DFT results

Crystal; Space group; System; Functional; Remark; Highest-frequency Γ mode without LO–TO splitting [cm^-1]; experimental value
YPt2Sn; Fm-3m; -; PET-OMAD-S (machine-learned potential); without LO-TO splitting; 174; -
NaAlSiTe4; I222; -; r2SCAN+rVV10; without LO-TO splitting; 381; -
Cs2NiP2; Cmcm; -; r2SCAN+rVV10; without LO-TO splitting; 505; -
rock-salt scandium(III) nitride; -; under biaxial strain of +2.25% in the (001) plane, other dimensions fixed; WC; without LO-TO splitting; 317; ScN (Fm-3m): highest zone-centre phonon 340.7 cm⁻¹ (film, spectroscopic ellipsometry)
Al3P2As; P3m1; -; DFT (LDA); without LO-TO splitting; 440; -
AlB2-type niobium diboride; -; [0001] axis strained uniaxially by -0.5%; MACE-MPA-0 (machine-learned potential); without LO-TO splitting; 753; -
LiLa2CuO4; P4/mmm; -; DFT-r2SCAN; without LO-TO splitting; 723; -
CsCl-type MgY; -; -; PET-OMat-S (machine-learned potential); without LO-TO splitting; 220; -
LiAg; Pm-3m; at the lattice parameters of MgAg; DFT-r2SCAN; without LO-TO splitting; 254; -
carobbiite (potassium fluoride); -; -; DFT (LDA); without LO-TO splitting; 214; highest zone-centre phonon 185.8 cm⁻¹
CdHgSe2; P3m1; -; DFT-PBEsol; without LO-TO splitting; 181; -
LiIn2AlF6; Fm-3m; -; DFT-r2SCAN; without LO-TO splitting; 531; -